{"formula": "CuAl2-type Ta2Ni", "xc": "PBEsol + spin-orbit coupling", "electron phonon coupling lambda": 0.62, "three lowest branches share of lambda [%]": 32, "superconducting temperature [K]": 2.8, "superconducting temperature anisotropic [K]": 3.0, "superconducting temperature by McMillan's formula [K]": 3.1, "superconducting temperature by Allen and Dynes formula [K]": 3.2, "experiment": "superconducting temperature = 0.9 K (C16)"}
{"formula": "D023 titanium trialuminide", "xc": "r²SCAN", "electron phonon coupling lambda": 0.15, "three lowest branches share of lambda [%]": 13, "superconducting temperature [K]": 0.00, "superconducting temperature anisotropic [K]": 0.00, "Sommerfeld coefficient with phonon enhancement [mJ/(K² mol of formula units)]": 3.4, "states of both spins at Fermi level [per eV per atom]": 0.31}
{"formula": "YPt2B", "sg": "P6_222", "xc": "r²SCAN", "electron phonon coupling lambda": 0.14, "three lowest branches share of lambda [%]": 13, "superconducting temperature [K]": 0.00, "superconducting temperature anisotropic [K]": 0.00, "Sommerfeld coefficient with phonon enhancement [mJ/(K² mol of formula units)]": 2.6, "states of both spins at Fermi level [per eV per atom]": 0.24}
{"formula": "BaIr2GaAs", "sg": "I4mm", "xc": "PBEsol + spin-orbit coupling", "electron phonon coupling lambda": 0.22, "three lowest branches share of lambda [%]": 43, "superconducting temperature [K]": 0.00, "superconducting temperature anisotropic [K]": 0.00, "Sommerfeld coefficient with phonon enhancement [mJ/(K² mol of formula units)]": 3.5, "states of both spins at Fermi level [per eV per atom]": 0.24}
{"formula": "GaAl2C", "sg": "P6_3/mmc", "xc": "r²SCAN", "electron phonon coupling lambda": 0.64, "three lowest branches share of lambda [%]": 59, "superconducting temperature [K]": 2.3, "superconducting temperature anisotropic [K]": 3.8, "superconducting temperature by McMillan's formula [K]": 2.6, "superconducting temperature by Allen and Dynes formula [K]": 2.7}
{"formula": "TaTe3", "sg": "Cmcm", "xc": "r²SCAN", "electron phonon coupling lambda": 0.51, "three lowest branches share of lambda [%]": 19, "superconducting temperature [K]": 0.82, "superconducting temperature anisotropic [K]": 0.94, "superconducting temperature by McMillan's formula [K]": 0.95, "superconducting temperature by Allen and Dynes formula [K]": 0.97}
{"formula": "rhodium monoarsenide (RhAs)", "sg": "Pnma", "xc": "r²SCAN", "electron phonon coupling lambda": 0.44, "three lowest branches share of lambda [%]": 20, "superconducting temperature [K]": 0.54, "superconducting temperature anisotropic [K]": 0.68, "superconducting temperature by McMillan's formula [K]": 0.61, "superconducting temperature by Allen and Dynes formula [K]": 0.62, "experiment": "superconducting temperature = 0.58 K (B31)"}
{"formula": "ErNiAl4", "sg": "Cmcm", "xc": "r²SCAN", "electron phonon coupling lambda": 0.34, "three lowest branches share of lambda [%]": 19, "superconducting temperature without 4f moments [K]": 0.00, "superconducting temperature anisotropic without 4f moments [K]": 0.12, "Sommerfeld coefficient with phonon enhancement [mJ/(K² mol of formula units)]": 6.8, "states of both spins at Fermi level [per eV per atom]": 0.36}
{"formula": "L21 Ni2ZrIn", "xc": "r²SCAN", "electron phonon coupling lambda": 0.66, "three lowest branches share of lambda [%]": 56, "superconducting temperature [K]": 2.7, "superconducting temperature anisotropic [K]": 2.9, "superconducting temperature by McMillan's formula [K]": 2.9, "superconducting temperature by Allen and Dynes formula [K]": 3.0}
{"formula": "IrPdB", "sg": "Fdd2", "xc": "r²SCAN", "electron phonon coupling lambda": 0.38, "three lowest branches share of lambda [%]": 30, "superconducting temperature [K]": 0.16, "superconducting temperature anisotropic [K]": 0.17, "superconducting temperature by McMillan's formula [K]": 0.18, "superconducting temperature by Allen and Dynes formula [K]": 0.18}
{"formula": "Ti7NbN8", "sg": "Fm-3m", "xc": "r²SCAN", "electron phonon coupling lambda": 0.99, "three lowest branches share of lambda [%]": 21, "superconducting temperature [K]": 18, "superconducting temperature anisotropic [K]": 19, "superconducting temperature by McMillan's formula [K]": 19, "superconducting temperature by Allen and Dynes formula [K]": 20}
{"formula": "Y2Cu2Te", "sg": "P-6m2", "xc": "PBEsol + spin-orbit coupling", "electron phonon coupling lambda": 0.39, "three lowest branches share of lambda [%]": 40, "superconducting temperature [K]": 0.17, "superconducting temperature anisotropic [K]": 0.22, "superconducting temperature by McMillan's formula [K]": 0.20, "superconducting temperature by Allen and Dynes formula [K]": 0.21}
{"formula": "Sr3Al2Si2", "sg": "Immm", "xc": "r²SCAN", "electron phonon coupling lambda": 0.26, "three lowest branches share of lambda [%]": 12, "superconducting temperature [K]": 0.00, "superconducting temperature anisotropic [K]": 0.00, "Sommerfeld coefficient with phonon enhancement [mJ/(K² mol of formula units)]": 5.5, "states of both spins at Fermi level [per eV per atom]": 0.26}
{"formula": "InTe", "sg": "Fm-3m", "xc": "PBEsol + spin-orbit coupling", "electron phonon coupling lambda": 0.64, "three lowest branches share of lambda [%]": 60, "superconducting temperature [K]": 1.8, "superconducting temperature anisotropic [K]": 1.9, "superconducting temperature by McMillan's formula [K]": 2.0, "superconducting temperature by Allen and Dynes formula [K]": 2.1, "experiment": "electron–phonon coupling constant = 0.63 (cubic rocksalt, by McMillan's formula, specific heat with McMillan formula), superconducting temperature = 3.51 K (by magnetisation, on a polycrystal)"}